With r2SCAN+rVV10, we obtain for NaLu₂AuO₄ (P3̄m1, No. 164) a volume of 14 Å³/atom.

Calculations on AlB2-type LuB₂ (P6/mmm, No. 191) with SevenNet-0 (machine-learned potential) yield a volume of 11 Å³/atom. In the lab, it shows a volume of 11.26 Å³/atom (diffraction).